First-principles data

We ran PET-OMat-S (machine-learned potential) on Rb$_2$PtC$_2$ [P$\bar{3}$m1] and found that its volume is 27 Å³/atom. In experiments on it, the volume is 26.08 Å³/atom (diffraction).
We ran r2SCAN on LaVBN [P4/nmm] (remark: doubtful) and found that its volume is 14 Å³/atom.
We ran r2SCAN+rVV10 on ThScTl$_5$In [Immm] and found that its volume is 26 Å³/atom.
When InAlN2 [R3m] is calculated with PBEsol, the volume is 13 Å³/atom.
We ran r2SCAN on HfZr$_2$N$_3$ [P$\bar{3}$m1] and found that its volume is 12 Å³/atom.
We ran r2SCAN+rVV10 on CsRhGe [P4/nmm] and found that its volume is 27 Å³/atom.
We ran PBEsol on half-Heusler TiPdGe (pressure: 5 GPa) and found that its volume is 16 Å³/atom. Experiment gives TiPdGe (P-62m) at ambient pressure a volume of 15.52 Å³/atom (293 K, diffraction).
We ran PBE on HfZr$_2$NbS$_8$ [Pmm2] and found that its volume is 20 Å³/atom.
We ran r2SCAN on KTaN$_2$ [P4/nmm] and found that its volume is 17 Å³/atom.
When Si$_3$Br$_7$ [P$\bar{1}$] is calculated with r2SCAN+D4, the volume is 31 Å³/atom.
When Pb$_2$MnO$_4$ [P4$_2$/mbc] is calculated with r2SCAN, the volume is 15 Å³/atom. When Pb2MnO4 (P-421c) is measured, the volume is 14.98 Å³/atom (diffraction).
We ran r2SCAN+rVV10 on AuI [Pmma] (nonmagnetic calculation) and found that its volume is 41 Å³/atom. Experimentally, AuI (P42/ncm) has a volume of 32.48 Å³/atom (diffraction).
We ran PBEsol on ZrP2 [P6/mmm] and found that its volume is 16 Å³/atom. When ZrP2 (Pnma) is measured, the volume is 16.69 Å³/atom (diffraction).
We ran r2SCAN on LuAuO$_2$ [P6$_3$/mmc] and found that its volume is 16 Å³/atom.
When Ca$_3$MgPd$_2$Cd$_4$ [P4/mbm] is calculated with PBEsol, the volume is 22 Å³/atom.
We ran PBE on HfZrSi2O8 [I-4m2] and found that its volume is 11 Å³/atom.